The element Bk has an ionization energy of 6.20 eV. Rhodium (Rh) has an ionization energy of 7.46 eV. The ionization energy of plutonium (Pu) is 6.03 eV. The measured ionization energy of argon (Ar) is 15.76 eV. The measured ionization energy of Es is 6.37 eV. What is the ionization energy of ruthenium (Ru)? It is 7.36 eV.